Computed values

- afwillite (Ca₃Si₂O₆(OH)₂·2H₂O): r²SCAN refractive index with the optical electric field at polar angle 66° from the z-axis and azimuthal angle 0° from the x-axis 1.635, n (E ∥ b) 1.639, refractive index with the optical electric field at polar angle 24° from the z-axis and azimuthal angle 180° from the x-axis 1.652 [expt.: refractive index = 1.62 (afwillite, powder, mean index)]
- (H3O)In(HPO3)2 (P63mc): r2SCAN and r2SCAN+rVV10 refractive index n⊥ for polarisation normal to c 1.639, refractive index for polarisation parallel to the c-axis 1.540
- AgAuO₄Y₂ (P6̄m2): r²SCAN refractive index n⊥ for polarisation normal to c 2.236, refractive index for polarisation parallel to the c-axis 2.149
- Al₂MgO₄ (P3m1): r²SCAN refractive index n⊥ for polarisation normal to c 1.708, refractive index for polarisation parallel to the c-axis 1.706 [expt.: Al2MgO4 (Fd-3m): refractive index = 1.714 (at 589 nm); Al2MgO4 (spinel, Fd-3m): refractive index = 1.719 (at 589 nm, natural mineral)]
- ZnAlBS4 (I-4): r²SCAN refractive index n⊥ for polarisation normal to c 2.267, refractive index for polarisation parallel to the c-axis 2.274
- Ba₃Lu₄O₉ (R32): r²SCAN refractive index n⊥ for polarisation normal to c 1.992, refractive index for polarisation parallel to the c-axis 2.035
- chalcopyrite AgAlS₂ (I4̄2d): r²SCAN refractive index n⊥ for polarisation normal to c 2.319, refractive index for polarisation parallel to the c-axis 2.243 [expt.: refractive index = 2.3 (chalcopyrite)]
- AgGaGeSe₄ (I4̄): r2SCAN and r2SCAN+rVV10 refractive index n⊥ for polarisation normal to c 2.684, refractive index for polarisation parallel to the c-axis 2.707
- Bi₃GaS₆ (Cmc2₁): r²SCAN refractive index for light polarized along the a axis 3.364, n (E ∥ b) 3.276, refractive index for polarisation parallel to the c-axis 3.313
- AsNaSr (P6̄2m): r²SCAN refractive index n⊥ for polarisation normal to c 2.701, refractive index for polarisation parallel to the c-axis 2.693
- BeCdP₄Si₂ (I4̄): r²SCAN refractive index n⊥ for polarisation normal to c 3.051, refractive index for polarisation parallel to the c-axis 3.086
- LiO₄PRb₂ (Cmc2₁): r²SCAN refractive index for light polarized along the a axis 1.564, n (E ∥ b) 1.562, refractive index for polarisation parallel to the c-axis 1.562
- Zr3O3N2 (Cm): r²SCAN refractive index with the optical electric field at polar angle 85° from the z-axis and azimuthal angle 180° from the x-axis 2.202, refractive index with the optical electric field at polar angle 5° from the z-axis and azimuthal angle 0° from the x-axis 2.324, n (E ∥ b) 2.449
- Er₃GaS₆ (Cmc2₁): r²SCAN refractive index for light polarized along the a axis 2.460, n (E ∥ b) 2.419, refractive index for polarisation parallel to the c-axis 2.479
- wurtzite InP (P63mc): r²SCAN refractive index n⊥ for polarisation normal to c 3.031, refractive index for polarisation parallel to the c-axis 3.073 [expt.: InP (F-43m): refractive index = 3.549 (at 619.9 nm, spectroscopic ellipsometry); InP (zincblende, F-43m): refractive index = 3.45 (298 K)]
- Ga₃O₇V (R3m): r²SCAN refractive index n⊥ for polarisation normal to c 1.970, refractive index for polarisation parallel to the c-axis 1.969
- Ba₅N₆Si₂ (P2₁2₁2₁): r²SCAN refractive index for light polarized along the a axis 2.442, n (E ∥ b) 2.379, refractive index for polarisation parallel to the c-axis 2.502
- P₂SnZn (P4̄m2): r²SCAN refractive index n⊥ for polarisation normal to c 3.256, refractive index for polarisation parallel to the c-axis 3.283
- Sr2Si5N8 (Pmn21): r²SCAN refractive index for light polarized along the a axis 2.058, n (E ∥ b) 2.078, refractive index for polarisation parallel to the c-axis 2.060
- GaInMg₃O₆ (R3m): r²SCAN refractive index n⊥ for polarisation normal to c 1.842, refractive index for polarisation parallel to the c-axis 1.789
- LaPSeSr (R3m): r2SCAN and r2SCAN+rVV10 refractive index n⊥ for polarisation normal to c 2.769, refractive index for polarisation parallel to the c-axis 2.596
- HfP2S6 (R3): r2SCAN and r2SCAN+rVV10 refractive index n⊥ for polarisation normal to c 2.564, refractive index for polarisation parallel to the c-axis 2.098
- AlBa₂S₅Y (Cmc2₁): r2SCAN and r2SCAN+rVV10 refractive index for light polarized along the a axis 2.247, n (E ∥ b) 2.190, refractive index for polarisation parallel to the c-axis 2.170
- BaP₁₀Si₇ (P1): r²SCAN refractive index with the optical electric field at polar angle 36° from the z-axis and azimuthal angle 86° from the x-axis 3.133, refractive index with the optical electric field at polar angle 89° from the z-axis and azimuthal angle 177° from the x-axis 3.150, refractive index with the optical electric field at polar angle 54° from the z-axis and azimuthal angle −93° from the x-axis 3.209